tetragonal Mg1 Ni1 Si1 (100) surface (P4/nmm, #129), 3.8 Å slab | DFT-PBEsol | near-Fermi-level density of states (DOS, window half-width ≈ 0.2 eV): 0.637 states/eV per atom
monoclinic Co2 Y2 Zn1 (C2/c, #15) | DFT-r2SCAN | Drude plasma energy ħΩ_p: 1.82 eV | Fermi-surface rms average of vF: 2.32 ×10⁵ m/s | ρ0λ product: 37.5 ×10⁻¹⁶ Ω m² | ωp,min: 1.71 eV | largest principal value of ωp: 1.90 eV | resistivity × MFP along the best axis: 34.8 ×10⁻¹⁶ Ω m²
tetragonal Nb1 V1 W6 (P4/mmm, #123) | DFT-r2SCAN | ε″ (interband, 0.5 eV): 29 | ε″ (interband, 0.75 eV): 31 | ε″ (interband, 1 eV): 33 | ε″ (interband, 1.25 eV): 33 | ε″ (interband, 1.5 eV): 30 | ε″ (interband, 2 eV): 23
triclinic Cu1 Er1 O8 W2 (P1̄, #2) | DFT-r2SCAN (remark: 4f levels left out) | hydrostatic pressure coefficient of the energy gap: -40.9 meV/GPa | calculated band gap volume deformation potential: 3.69 eV | calculated volume deformation potential of the minimum direct band gap: 3.39 eV | bulk modulus: 90.1 GPa
rhombohedral As4 Ga4 S1 Zn1 (R3m, #160) | r2SCAN shifted to the HSE06 gap | calculated onset–gap separation (E_onset − E_gap): 0.13 eV | threshold energy for direct absorption of 10 per micrometer: 2.76 eV | α at 589 nm (direct transitions only): 3.7 per μm | theoretical maximum power conversion efficiency of a 0.5 μm thick solar cell from direct absorption: 27.9 %
tetragonal Al1 Cu1 Se4 Zn2 (I4̄2m, #121), Pm replacing Cu (Pm_Cu) | DFT-HSE06 (remark: 4f levels left out) | charge-state transition level (+1/+2) referenced to the VBM: 1.82 eV | charge-state transition level (+1/+2) under the CBM: 0.42 eV | charge-state transition level (0/+1) referenced to the VBM: 1.92 eV | charge-state transition level (0/+1) under the CBM: 0.32 eV
orthorhombic Nb3 Ta2 (Fmmm, #69) | DFT-r2SCAN | C_abs/V of a small sphere in water (400–700 nm): 15 μm²/μm³ | C_abs/V of a small sphere in water (700–1350 nm): 4.3 μm²/μm³
tetragonal distrontium stannate (Sr₂SnO₄) (P4₂/ncm, #138) | DFT-HSE06 | calculated energy band gap: 4.66 eV [experimental value: Sr2SnO4 (Cmce): optical gap 4.6 eV (roughly, at an unstated temperature, by optical absorption)]
orthorhombic Ag1 Cu3 Sc4 (Pmmm, #47) | DFT-r2SCAN | width of the hyperbolic region: 0.00 eV | mean ε2 over 800–2500 nm (interband only, no Drude term): 19
orthorhombic In1 Sr6 Zn5 (Cmmm, #65) | DFT-r2SCAN | mean Bader atomic volume of strontium: 22.1 Å³ | mean Bader atomic volume of zinc: 36.9 Å³ | mean Bader atomic volume of indium: 44.4 Å³
FeSbS (P21/c) | DFT-r2SCAN | distance to the convex hull: 114 meV/atom | cohesive energy: 3.64 eV per atom | mass per unit volume: 7.05 g/cm^3 | formation enthalpy with spin-orbit coupling: -0.251 eV per atom [experimental value: density 6.72 g/cm³ (gudmundite, measured on natural mineral)]
Pmn2₁ WTe₂(001) on top of P4/nmm SrHCl(001) | r2SCAN+rVV10 with HSE06 band edges (remark: this method failed a lab check: a barrier's change between two metals on one substrate) | Ec − EF at the interface: 2.64 eV | EF − Ev at the interface: 2.40 eV
YMgPt2P2 (P63/mmc) | DFT-r2SCAN | rigidity modulus: 49.0 GPa | Young's modulus: 130 GPa | Poisson's ratio: 0.32 | mass per unit volume: 8.91 g/cm^3 | bulk modulus: 110 GPa | A^U: 0.58
rhombohedral B9 Mg1 N1 (R3̄m, #166) | DFT-r2SCAN | optical permittivity ε_opt: 6.92 | lattice contribution to the static dielectric constant: 7.83 | optical refractive index: 2.63 | optical anisotropy Δn: 0.110 | reflectivity below the band gap: 0.202 | αe: 13.7 Å³ per formula unit
non-crystalline ZrO₂, S replacing Zr (S_Zr), avg. over sites | DFT-HSE06 (remark: this method missed its lab check; a learned potential made the glass; only 3 of 6 sites gave a value) | Et − EV, vertical transition 0 → +1: 0.17 eV | E_CBM − ε_vert(0→+1): 5.07 eV
tetragonal Cu5 Mg1 Sc4 (P4/mmm, #123) | DFT-r2SCAN | mean Bader atomic volume of scandium: 11.5 Å³ | mean Bader atomic volume of magnesium: 6.3 Å³ | mean Bader atomic volume of copper: 22.9 Å³